Calculated properties

[r2SCAN+rVV10] As1 Cd2 I3 Li2 (P-4m2, tetragonal): Fröhlich electron–LO-phonon coupling constant α for the conduction band = 0.97, large electron polaron binding energy = 21.2 meV, average LO phonon energy = 21 meV, static dielectric constant ε_0 in the Fröhlich polaron model = 7.4
[MACE-MPA-0 (machine-learned potential)] Ni2 S2 Tl1 (I4/mmm, tetragonal): formation energy per atom = -0.32 eV per atom
[DFT (PBE)] hcp silver, -0.5% biaxial strain in the (0001) plane: product of resistivity and electron mean free path in the ab plane = 8.423 10⁻¹⁶ Ω m², product of resistivity and electron mean free path along the c direction = 8.994 10⁻¹⁶ Ω m², mean in-plane stress σ_∥ (positive = tensile) = -0.839 GPa
[r2SCAN+rVV10] 1T-TaS2 (P-3m1): width of the hyperbolic energy window = 0.39 eV, CIELAB chroma = 21, lightness L* = 70, a* = -3, CIELAB yellow-blue coordinate b* = 21, minimum principal-axis plasma energy ħω_p,min = 1.83 eV
[hybrid DFT (HSE06)] Be1 Ca2 N2 (C2/m, monoclinic): computed E_g = 2.27 eV
[DFT (PBE)] Mg2TaVIr4 (R-3m): D_calc = 14.39 g/cm3, cohesive energy of the solid = 6.19 eV per atom, density of states at the Fermi level = 1.07 per eV per atom
[DFT (PBE)] Al2 Li1 Ru1 (Fm-3m, cubic): V/N = 13.7 Å³/atom
[DFT (r2SCAN)] Cu2 Si1 Te3 (Imm2, orthorhombic): D_calc = 5.72 g/cm3, E_hull (compound itself excluded from the hull) = 20 meV atom⁻¹, cohesive energy of the solid = 3.32 eV per atom, density of states at the Fermi level = 0.12 per eV per atom [experiment: Cu2 Si1 Te3 (cubic, F-43m): density = 5.69 g/cm³ (calculated from X-ray cell)]
[r2SCAN+rVV10] Ga2 Ni5 Te4 (P-3m1, trigonal): magnetization M = 0.00 μB/atom
[DFT (r2SCAN)] O6 Rb2 Re1 Sc1 (P-31c, trigonal): formation energy per atom = -2.35 eV per atom
[DFT (PBE)] Au2 Cs1 Ge2 (Cmcm, orthorhombic), (001) surface plane, another cut: γ_surf = 0.34 J/m^2
[DFT (r2SCAN)] Cu2 Sn2 Sr1 (I4/mmm, tetragonal): magnetization M = 0.00 μB/atom
[r2SCAN+U] Cl2 Cr1 K1 (I4/mcm, tetragonal): E_hull (compound itself excluded from the hull) = 269 meV atom⁻¹
[DFT (r2SCAN)] Cu2MgThSe4 (P-3m1): computed E_g = 0.00 eV
[vdW-DF-cx] Li1 Nb1 O5 Pb2 (P4mm, tetragonal): D_calc = 7.38 g/cm3, E_hull (compound itself excluded from the hull) = 62 meV atom⁻¹
[DFT (PBEsol)] BaLaSi4 (I-4m2): electron-phonon-coupling-weighted log-average phonon energy = 19.5 meV, λ_L (clean limit) = 61 nm, intrinsic coherence length ξ_0 = 233 nm, spread of SC gap Δ(k) over the FS = 29 %, λ × mean-squared phonon energy = 323 meV²
[DFT (r2SCAN)] Os3 Si1 V4 (Im-3m, cubic), no spin: computed E_g = 0.00 eV
[DFT (r2SCAN)] Cu2Zn2Ge (P-3m1): V/N = 14.4 Å³/atom
[a Pourbaix diagram (r2SCAN+U, with tabulated energies of ions and oxides)] Cu1 Fe1 Na2 O4 (P21/m, monoclinic), pH: 7: Gibbs free energy relative to the stable Pourbaix phases at 1.23 V and pH 7 = 0.28 eV per atom, fraction of non-O, non-H atoms dissolved or released as gas at pH 7 and 1.23 V = 50 %, Pilling–Bedworth ratio for the O-containing solids formed at pH 7 and 1.23 V = 0.6
[DFT (PBEsol)] Ge1 Na1 Zn1 (P4/nmm, tetragonal): magnetization M = 0.00 μB/atom
[r2SCAN+rVV10] TlAgHgO2 (C2/c), no spin: shear elastic modulus = 12 GPa, Young's modulus E = 32 GPa
[DFT (r2SCAN)] Al(OH)F2 (Cmm2): magnetization M = 0.00 μB/atom
[DFT (PBE)] antiperovskite tetrairon nitride: formation energy per atom = -0.03 eV per atom [experiment: formation enthalpy = -11.1 kJ/mol, or -0.023 eV/atom (roaldite, 298.15 K)]
[hybrid DFT (HSE06)] Cl3 In1 Mg1 (Pnma, orthorhombic): computed E_g = 2.69 eV
[DFT (r2SCAN)] Al2 Pd2 Sr1 (I4/mmm, tetragonal): V/N = 20.6 Å³/atom
[DFT (PBE)] B4 Mo1 Nb1 (P6/mmm, hexagonal), (11-20) surface plane, 7.7 Å film: N(E) within ~0.2 eV of E_F = 0.422 states/eV per atom
[DFT (r2SCAN)] Cu3 F12 Mn1 Na4 (Im-3m, cubic): highest spin moment of any atom = 4.220 μB
[DFT (r2SCAN)] B1 Be1 Ta1 (P-6m2, hexagonal): smallest principal value of the phonon-limited resistivity tensor at 300 K = 13.49 uOhm cm, maximum-to-minimum directional resistivity ratio = 1.21, ρ_ph(77 K) from Ziman's formula with r2SCAN = 1.63 uOhm cm, r2SCAN relative temperature coefficient of the electron-phonon resistivity, d(ln ρ)/dT, at 300 K = 0.47 % per K, r2SCAN Drude scattering time τ at 300 K = 111.6 fs, intraband plasma energy at the r2SCAN level = 1.70 eV
[r2SCAN+rVV10] BaBr2F (C2/m): formation energy per atom = -2.58 eV per atom
[DFT (r2SCAN)] Au1 Si1 Y1 (P-6m2, hexagonal): formation energy per atom = -0.91 eV per atom
[DFT (PBEsol)] As3 P1 Sc4 (Pm-3m, cubic): V/N = 19.4 Å³/atom
[DFT (PBEsol)] Ni3 O2 Sn2 (R-3m, rhombohedral): N(E) within ~0.2 eV of E_F = 0.436 states/eV per atom